Calculated properties

- RbCuF4 (space group I4/mcm): r2SCAN volumetric mass density 4.33 g cm⁻³, formation energy with respect to competing phases -19 meV/atom, atomization energy per atom 3.56 eV/atom
- LiSrSnGe (space group Cmcm), pair: Ge Sn: PET-MAD, in a cluster expansion on structures that the potential relaxed and DFT didn't order–disorder Tc (MLIP cluster expansion) 485 K, proportion of antisites at 1000 K predicted by a cluster expansion of machine learning interatomic potential energies 31.1 %, ordering energy from an MLIP-based cluster expansion 18 meV/atom
- LaIrIn5 (space group P4/mmm): r2SCAN calculated bandgap 0.00 eV
- Hf4CN3 (space group Cmmm): r2SCAN, for the best-conducting or the mean polarisation lowest plasmon excitation energy (polarization-averaged or polarized along the best-conducting direction) 2.92 eV
- anatase-type SnO2 (space group I41/amd): PET-OMAD-S (machine-learned potential) C44 29.02 GPa, ν (Hill average) 0.365, longitudinal wave velocity of the polycrystalline aggregate 5.888 km/s, polycrystalline transverse sound velocity 2.711 km/s, θD from elastic constants 379.8 K; vs measured: SnO2 (P42/mnm): Poisson's ratio 0.29 (298 K), longitudinal speed of sound 6.91 km/s (polycrystal, ultrasonic); SnO2 (rutile, P42/mnm): transverse speed of sound 3.84 km/s, Debye temperature 554.8 K (298 K, from elastic constants, Hill average of measured single-crystal constants)
- Sr2Rh2Ir3B4 (space group C2/m): r2SCAN enthalpy of formation -0.66 eV/atom
- RePt (space group P4/mmm): r2SCAN volumetric mass density 21.40 g cm⁻³, atomization energy per atom 6.58 eV/atom, N(EF) 0.99 per eV per atom
- TiFeOsGe (space group F-43m): r2SCAN magnetic moment per atom 0.00 μB per atom
- half-Heusler TiPtGe (space group F-43m): HSE06 calculated min. direct gap 2.611 eV
- Tl2HgGeTe4 (space group I-42m): AFQMC on cohesion (against r2SCAN+rVV10) AFQMC correction to the cohesive energy -0.10 eV/atom
- zirconium(IV) pyrophosphate (ZrP2O7) (space group R-3): perturbation theory for the Raman spectrum (r2SCAN, on vdW-DF3-opt2's modes) scattering efficiency S of the strongest band at Raman shifts from 700 to 1400 cm⁻¹ 144.5 10⁻⁹ per cm and steradian, integrated intensity of the strongest Raman peak between 700 and 1400 cm⁻¹ relative to the total above 50 cm⁻¹ (LO modes excluded) 57 %, combined scattering efficiency of all Raman peaks from 700 to 1400 cm⁻¹ (longitudinal optical phonons omitted) 151.4 10⁻⁹ per cm and steradian
- ScAlGaN3 (space group P3m1): LDA volume 9.4 A^3/atom
- Si:Ga ([Ga] = 10^20.36 cm⁻³) grown at 1200 °C: VASP (PBEsol with hybrid band edges) (remark: in holes, at the solubility limit) common logarithm of the doping limit per cubic centimetre 20.04
- Ca contact to InP(110) with 3 monolayers of interfacial MgS: PBEsol log10 of the gap-state density at midgap 12.80 per eV and cm², work of separation per unit area 1.20 J/m²
- BaThO3 (space group R-3c): r2SCAN enthalpy of formation -3.63 eV/atom
- BaCaPt (space group Pnma), compare: mixture: PBE against the same mixture formation energy from competing phases (GGA-PBE) 22 meV/atom
- bromine(I) chloride (BrCl) (space group C2/m): HSE06 calculated lowest direct bandgap 2.78 eV
- L12 ScPt3 (space group Pm-3m): PBEsol resistivity ρ at 300 K 15.0 μΩ·cm
- CdTlAs (space group P4/nmm): r2SCAN with spin-orbit coupling E_inv (r2SCAN, negative for inverted bands) 1.81 eV
- zircon-type YAsO4 (space group I41/amd): PBEsol calculated bandgap 3.79 eV
- SrTi2SnO6 (space group R3m): r2SCAN magnetic moment per atom 0.00 μB per atom
- K3Co4O8 (space group P-4): r2SCAN+U enthalpy of formation -1.30 eV/atom
- platinum(II) fluoride (PtF2) (space group Pbca): r2SCAN magnetic moment per atom 0.00 μB per atom
- K2SiOTe2 (space group P21): r2SCAN enthalpy of formation -1.47 eV/atom